VAlAsO (P4/nmm, tetragonal) by r2SCAN + spin-orbit coupling -> orbital moment μL of V for spins parallel to the c axis -0.011 Bohr magnetons, orbital moment μL of V for spins parallel to the a axis -0.010 Bohr magnetons
Ca₂GaSbP (P2₁/m, monoclinic) by r2SCAN+rVV10 -> calculated Eg^SOC 0.00 eV
Mn3TeO8 (P1) by r2SCAN+U shifted to the HSE06 gap -> calculated absorption edge offset above Eg 0.15 eV, direct absorption onset at α = 10 μm⁻¹ 2.55 eV, direct absorption coefficient at 589 nm 0.00 per μm, ideal solar cell efficiency η (thickness L = 0.5 μm, direct absorption) 14.0 %
kesterite-type Cu₂ZnGeS₄ by r2SCAN -> maximum Pockels coefficient r_max 3.76 pm/V, largest product of the cubed refractive index and the Pockels coefficient 88.4 pm/V, max. EO figure of merit n³r/εr (εr parallel to the field) 8.52 pm/V
Ca-Cu-Sn compound CaCuSn₂ (Immm, orthorhombic) by r2SCAN -> real permittivity ε′ at 633 nm -2.9, imaginary part of the dielectric function at 633 nm 19
K₂AcNpO₆ (potassium actinium neptunium oxide) (P2₁/c, monoclinic) by r2SCAN -> Bader volume averaged over K sites 19.2 Å3, Bader volume averaged over Ac sites 22.1 Å3, Bader volume averaged over Np sites 13.2 Å3, Bader volume averaged over O sites 16.5 Å3
EuPdH₃ (europium palladium hydride) (Pm-3m, cubic) by r2SCAN -> plasma energy ħω_p 4.81 eV, rms band velocity at the Fermi level 6.46 ×10⁵ m/s, product of electrical resistivity ρ and carrier mean free path λ 15.6 ×10⁻¹⁶ Ω m², spin polarization of the current -40 %
Ba4Au3Al (Pmm2) by r2SCAN -> DOS at the Fermi level 0.61 per eV per atom
V-Mo-Al compound V₅MoAl₂ (P-4m2, tetragonal) by r2SCAN (remark: metallic, and in good metals electrons carry most of the heat) -> Pugh's ductility index (B/G) 2.92, longitudinal wave velocity 6.57 km s⁻¹, shear-wave speed cs 3.19 km s⁻¹, average sound velocity 3.58 km s⁻¹, Debye temperature 443 K, κL,min 1.2 W/m-K
CsBr (P63/mmc) by PET-OMat-S (machine-learned potential) (remark: without LO-TO splitting) -> highest optical phonon frequency at Γ 83 cm⁻¹; vs observed: CsBr (Pm-3m): highest zone-centre phonon 76.39 cm⁻¹ (measured phonon dispersion)
La-In-Al compound LaInAl₃ (Imma, orthorhombic) by r2SCAN -> K0 67 GPa
Ge₃F₈ (P2₁/c, monoclinic) by r2SCAN+rVV10 and r2SCAN -> position of the strongest Raman peak 626 cm⁻¹, percent area of the most intense Raman band 22, absolute Raman scattering efficiency of the strongest line 65 ×10⁻⁹ per cm per sr, Raman efficiency summed over all modes 300 ×10⁻⁹ per cm per sr, Tr(ε∞)/3 2.75
SrZr(PO4)2 (P-1), Al on Zr's site, in the growth that favours it most by r2SCAN with HSE06 band edges (remark: further charges may be stable) -> energy of formation for net charge 0 with the electron chemical potential at the VBM 1.57 eV, energy of formation for net charge -1 with the electron chemical potential at the VBM 3.44 eV
CaO (calcium oxide), -1.6% strain applied along the [110] axis by PET-OMat-S (machine-learned potential) -> V/N 14.0 Å3/atom; vs observed: unstrained CaO (Fm-3m): volume 13.94 Å³/atom (298 K, diffraction)
Pt-Zn-Pb compound Pt₂ZnPb₂ (P-3m1, trigonal) by r2SCAN -> K0 62 GPa
Ir2PdAl3 (P4/mmm) by r2SCAN -> N(EF) with SOC 0.17 per eV per atom
ordered Al₀.₁₂₅In₀.₆₂₅Ga₀.₂₅Te₀.₂₅Se₀.₇₅ (Pm, monoclinic) by PET-MAD-S 1.6+D3(BJ) (machine-learned potential) -> modulus of rigidity (Hill average) 16.13 GPa, Young's modulus (Voigt–Reuss–Hill average) 40.75 GPa, maximum zone-centre phonon frequency ω_max of the modelled cell 373.8 cm⁻¹, alloy formation enthalpy from the R3m parent compounds In₃GaTeSe₃ and Al₃GaTeSe₃ -2.281 meV/atom, VRH Poisson's ratio 0.264
Nb6Hg2Zn (I4/mmm) by r2SCAN+rVV10 -> V/N 18.0 Å3/atom
CuZnF₄ (copper zinc fluoride) (C2/c, monoclinic) by r2SCAN+U -> number of electrons in occupied 3d states per Cu atom 9.1, barycentre of the filled part of the Cu 3d band referenced to the valence band edge Ev -2.49 eV, number of electrons in occupied 3d states per Zn atom 10, barycentre of the filled part of the Zn 3d band referenced to the valence band edge Ev -2.98 eV, number of electrons in occupied 2p states per F atom 5.7, barycentre of the filled part of the F 2p band referenced to the valence band edge Ev -2.74 eV
Mn-Ru-Al compound MnRu₅Al₆ (Immm, orthorhombic) by r2SCAN -> stiffness matrix element C11 368 GPa, stiffness matrix element C12 109 GPa, stiffness matrix element C13 108 GPa, stiffness matrix element C22 308 GPa, stiffness matrix element C23 147 GPa, stiffness matrix element C33 357 GPa
InHf₃F₁₅ (indium hafnium fluoride) (R-3c, rhombohedral) by r2SCAN -> formation energy per atom -3.81 eV per atom
As₂Te₅ (C2/m, monoclinic) by r2SCAN+rVV10 -> perceptual lightness L* 79, a* (CIELAB colour) -1, CIELAB b* -5, chroma C* 5
film of cubic SrO(100) on cubic NaF(100) by r2SCAN+rVV10 with HSE06 band edges -> valence band offset of the film with respect to the substrate 3.98 eV, conduction band offset of the film with respect to the substrate -0.0813 eV
Ca2MnO4 (I4/mmm) by r2SCAN+U and HSE06 -> ε(0) 23.0